Simulation summary

Na3BiSe4 (Cmmm) by PET-OMAD-S (machine-learned potential) → lowest Γ-point phonon frequency excluding acoustic modes (imaginary reported as negative) 44.58 cm-1
Y3GaOS (P2_1/m) by r2SCAN → bulk modulus B 67 GPa
L12 VPt3, +3% uniaxial strain along [001] by r²SCAN+rVV10 → atomic volume 14.9 A^3/atom; vs measured: unstrained VPt3 (Pm-3m): volume 14.59 Å³/atom (diffraction)
Xe (P63/mmc) by HSE06+D3 → calculated smallest direct gap 7.382 eV, direction-averaged hole mass m_h (harmonic mean) 2.186 m_e, G_Hill 0.88 GPa, Young's modulus (Voigt–Reuss–Hill average) 2.25 GPa, C11 2.96 GPa, C12 1.28 GPa; vs measured: Xe (solid, Fm-3m): band gap 9.33 eV
BaSr6Mg6 (Immm) by r2SCAN → interband imaginary permittivity ε″ at 3 eV 3.8, interband imaginary permittivity ε″ at 5 eV 1.9
Sr2Mg6IrPt (Fm-3m) by r2SCAN → unscreened free-electron (Drude) plasma energy 3.80 eV, energy of the lowest-lying plasmon 9.85 eV, solar-weighted absorptance of an optically thick sample 50 %, visible light transmittance of a 10 nm film 28 %, mean imaginary part of the interband dielectric function from 800 to 2500 nm 15
PtPdPb4 (P4/mmm) by HSE06 (remark: without LO-TO splitting) → highest Γ-point phonon frequency 116 cm-1
Ba8RhPd5 (I-4) by r2SCAN → shear modulus G 11.7 GPa, modulus of elasticity 30.7 GPa, Poisson's ratio 0.31, theoretical density 6.21 g cm⁻³, bulk modulus 27.5 GPa, universal elastic anisotropy (A_U) 0.56
CuNiV2O7 (C2) by r2SCAN → maximum spin magnetic moment on a single atom 1.660 μ_B
barium vanadium sulfide(110) surface (C222_1), 5.7 Å film by PBEsol+DMFT → largest persistent d-electron local moment in the paramagnet 0.901 μ_B, largest unscreened (instantaneous) d-shell local moment 1.842 μ_B
Co2ClF3 (C2/m) by r²SCAN+U+rVV10 shifted to the HSE06 gap → static refractive index n(0) 1.61, ε_inf 2.60, n(589 nm) 1.63, long-wavelength refractive-index anisotropy 0.054, optical birefringence at 589 nm 0.058, Abbe number (ν_d) 50
Lu2ZnO4 (C2/m) by r2SCAN → formation enthalpy -3.15 eV/atom
Sc2CoIrGa4 (Amm2) by r2SCAN → d(log moment)/d(log volume) 5.94
Y6RuIn3 (P2_1/m) by r2SCAN → avg. Bader charge (Y) 1.30 e, avg. Bader charge (Ru) -2.78 e, avg. Bader charge (In) -1.67 e
In(101)/B6As(10-11) stack by r²SCAN+rVV10 → shortest interatomic distance across the interface 2.26 Å, interfacial dipole -1.82 eV
Ni2AlSi (P21) by r2SCAN → EFG tensor eigenvalue V_zz for Al -1.46 ×10²¹ V/m², electric field gradient asymmetry η at the aluminum nucleus 0.07, size of the Al NMR quadrupolar coupling C_Q 5.17 MHz, max. NQR freq. (Al) 1.55 MHz, EFG tensor eigenvalue V_zz for Si -2.50 ×10²¹ V/m², electric field gradient asymmetry η at the silicon nucleus 0.13